First-principles data

compound; space group; system; experimental value; theory; remark; result
NiIrTeO6; P-31c; -; -; r²SCAN+U; -; formation energy per atom -1.07 eV/atom
RbCuC2; P42/mmc; point defect Ba_Rb, 1 in 8; -; r²SCAN; -; "length of lattice vector a 4.881 Å; unit cell dimension c 8.178 Å; mean dopant–neighbour distance over the 8 closest atoms 3.069 Å; relative change in volume per atom -2.308 %"
FrRhF4; C2/c; -; -; r²SCAN; -; electron effective mass 3.00 m_0
KHTeOF4; P21; -; -; r²SCAN; -; average volume per atom 15.4 A^3/atom
MgTiIrAl; F-43m; -; -; r²SCAN; -; formation energy per atom -0.73 eV/atom
TaSbO5; C2/c; at 300 K; -; r²SCAN; -; "frequency at 50% cumulative lattice thermal conductivity for 100 nm grains 121 cm⁻¹; frequency at 90% cumulative lattice thermal conductivity for 100 nm grains 347 cm⁻¹"
helvine (Be3Mn4Si3O12S); -; -; -; PBE+U; -; formation energy per atom -2.69 eV/atom
TaNb12Pd3; Pmmm; -; -; r²SCAN; -; "imaginary part of the interband dielectric function at 3 eV 15; imaginary part of the interband dielectric function at 5 eV 13"
V3W4Mo; P4/mmm; -; -; r²SCAN; -; "bare plasma frequency ωpl 6.91 eV; rms band velocity at the Fermi level 7.18 ×10⁵ m/s; ρ0λ product 8.24 ×10⁻¹⁶ Ω m²; plasma frequency along the direction where it is lowest 6.41 eV; maximum plasma frequency 7.14 eV; resistivity scaling figure of merit ρλ for the best axis 7.71 ×10⁻¹⁶ Ω m²"
Sr2Ni4ZnAs3; P-4m2; -; -; r²SCAN; -; "⟨V_Bader⟩(Sr) 16.9 Å^3; ⟨V_Bader⟩(Ni) 14.4 Å^3; ⟨V_Bader⟩(Zn) 14.8 Å^3; ⟨V_Bader⟩(As) 21.1 Å^3"
FrCs3I4; Cmmm; -; -; PBEsol; -; "lowest zone-centre optic mode frequency (negative when imaginary) 17.74 cm⁻¹; orientationally averaged electronic relative permittivity εr,∞ 2.895; direction-averaged n(0) 1.702"
C2/m CuAl (001) deposited on Ibam SiSe2 (010); -; -; -; r²SCAN+rVV10; -; "minimum interfacial distance 2.43 Å; dipole-induced potential shift at the interface 0.404 eV"
K2TlCd2F7; I4/mmm; -; -; r²SCAN; -; "Vzz at the Cd nucleus -2.00 ×10²¹ V/m²; ηQ(Cd) 0.00"
KMn(PO4)2; P-1; -; -; r²SCAN+U; -; "electron density-of-states effective mass 1.5 m_0; electron effective density of states (Nc) at 300 K 4.5e+19 cm⁻³; energy offset of the next same-spin conduction band 1.69 eV; energy offset to the CBM of the other spin channel 2.51 eV; mh* 3.4 m_0; mdh* 5.8 m_0"
Hf2Ni2InSb; I-42d; -; -; r²SCAN; -; "size of the Ni NMR quadrupolar coupling CQ 9.49 MHz; highest NQR transition frequency for Ni 5.44 MHz; Vzz at the In nucleus -1.16 ×10²¹ V/m²; ηQ(In) 0.00; size of the In NMR quadrupolar coupling CQ 21.7 MHz; highest NQR transition frequency for In 3.62 MHz"
C16H14F2N2O2; P-1; -; -; r²SCAN+rVV10; -; "ΔE_hull 238 meV/atom; atomization energy per atom 5.09 eV/atom; density 1.52 g/cm3"
CuNb3O8; P21/c; -; volume = 11.67 Å³/atom (diffraction); r²SCAN, at 300 K with vibrations; -; mean atomic volume at T = 300 K (r²SCAN, lattice vibrations included) 11.69 A^3/atom
Ti4Al2CN; P-3m1; -; -; r²SCAN; -; "N_3d(EF) of Ti in states/(eV·Ti atom) 0.87; N_3p(EF) of Al in states/(eV·Al atom) 0.14; N_2p(EF) of C in states/(eV·C atom) 0.031; N_2p(EF) of N in states/(eV·N atom) 0.028"
Mg2CuInS4; I-42m; -; -; r²SCAN+D4; doubtful; hole eff. mass (directional harmonic avg.) 0.895 m_0
Sr2ZnSbP; P21/m; point defect Va_Sb; -; HSE06; further charges may be stable; "trap level Et − Ev (2+/+) 0.01 eV; trap depth Ec − Et (2+/+) 0.98 eV; trap level Et − Ev (+/0) 0.96 eV; donor ionization energy (+/0) 0.03 eV"
K2SnCl4; Cc; -; -; HSE06; -; "calculated smallest direct gap 4.88 eV; calculated band gap in the presence of spin-orbit coupling 4.69 eV"
La2MgPd3Ge4; P-4m2; -; -; r²SCAN; -; "CIELAB lightness 74; a* 0.00; CIELAB b* 3; chroma C* 3"
GeSb4Se4; P-3m1; -; -; r²SCAN+rVV10; -; "real part ε1 of the complex permittivity for 633 nm light 21; ε2 at 633 nm 39"
BaPtO3; P63mc; -; -; r²SCAN; -; "elastic constant C11 115 GPa; elastic constant C12 41.0 GPa; elastic constant C13 28.5 GPa; elastic constant C33 237 GPa; elastic constant C44 10.4 GPa"